Crystal; Symmetry; System; lab value; Theory; Computed band gap [eV]
trigonal Ta2MnS2Se4; P3m1, No. 156; -; -; mBEEF; 0.00
hexagonal Ni2Ge; P63/mmc, No. 194; ε_biax = -1% in the (0001) plane; -; DFT (PBEsol); 0.00
rhombohedral HgCdTeS; R3m, No. 160; -; -; hybrid DFT (HSE06); 0.31
cubic HfCo4Ni; F-43m, No. 216; -; -; DFT (r2SCAN); 0.00
tetragonal Sr2ZnSn2OS6; P-421m, No. 113; r2SCAN-optimized structure; band gap = 3.52 eV; evGW0; 4.01
PbMoCl6; C2/c; -; -; hybrid DFT (HSE06); 1.54
ZnIn2SnAs4; I-42m; on the lattice of ZnIn2SnP4; -; DFT (LDA); 0.32
orthorhombic Pt3Ge; Cmcm, No. 63; -; -; DFT (r2SCAN); 0.00